AuCaSb (space group P63/mmc) by r²SCAN → cell volume per atom 25.6 A^3/atom [observed: volume 23.85 Å³/atom (diffraction)]
BiPd4As2 (space group P42/mnm) by r²SCAN → cell volume per atom 17.8 A^3/atom
Na3Li2I5 (space group Imm2) by PBEsol+D3(BJ) → cell volume per atom 31.3 A^3/atom
Co4Nb4Si7 (space group I4/mmm) by r²SCAN → cell volume per atom 12.9 A^3/atom
YInSn2Cl8 (space group P-1) by r2SCAN+rVV10 → cell volume per atom 29.6 A^3/atom
Ni9Fe2W (space group P4/mmm) by r²SCAN → cell volume per atom 11.1 A^3/atom
rhombohedral graphite (C) (space group R-3m) by r2SCAN+rVV10 → cell volume per atom 8.7 A^3/atom [observed: volume 8.74 Å³/atom (diffraction)]
VCrSi4 (space group P2) by r²SCAN → cell volume per atom 12.1 A^3/atom
KCu3S2 (space group C2/m) by optB86b-vdW → cell volume per atom 17.6 A^3/atom [observed: volume 18.23 Å³/atom (diffraction)]
WSe3 (space group Pm-3m), +0.8% biaxial strain in the (001) plane by r²SCAN → cell volume per atom 30.1 A^3/atom
Co6Nb4SiGe (space group P-6m2), 2 + 2 superlattice by r²SCAN → cell volume per atom 12.7 A^3/atom
C6H2Br2Cl3NO (space group P21/c) by r2SCAN+rVV10 → cell volume per atom 16.9 A^3/atom [observed: volume 17.71 Å³/atom (150 K, diffraction)]
Au2Y3Ge4 (space group C2/m) by r²SCAN → cell volume per atom 21.3 A^3/atom
AuCu5Mg8Ge2 (space group C2/m), at 2 GPa by BEEF-vdW → cell volume per atom 16.6 A^3/atom
AlRuKH6 (space group P312) by r²SCAN → cell volume per atom 11.3 A^3/atom
Tl3CoO12H12 (space group R-3) by r2SCAN+rVV10 → cell volume per atom 8.9 A^3/atom
W2B (space group I4/mcm), +0.75% biaxial strain in the (110) plane by PET-OMAD-S (machine-learned potential) → cell volume per atom 12.3 A^3/atom [observed: unstrained W2B (I4/mcm): volume 12.26 Å³/atom (diffraction)]
Fe2P2O7 (space group P21/c) by r2SCAN+U → cell volume per atom 11.1 A^3/atom [observed: volume 10.37 Å³/atom (296 K, diffraction)]
Ca6AsN2I3 (space group C2/m) by r2SCAN+rVV10 → cell volume per atom 24.9 A^3/atom
Ba3CeTe7 (space group Imm2) by r2SCAN+rVV10 → cell volume per atom 37.8 A^3/atom
V2CeBa3O9 (space group C2) by r2SCAN+U → cell volume per atom 14.1 A^3/atom
SnNa2Cl6 (space group P-31m) by r2SCAN+D3(BJ)-ATM → cell volume per atom 24.6 A^3/atom
Co2NiPt2Cu (space group I4/mmm) by EAM (force field) → cell volume per atom 12.1 A^3/atom
HgCd2Se3 (space group I4/mmm) by SevenNet-l3i5 (machine-learned potential) → cell volume per atom 24.1 A^3/atom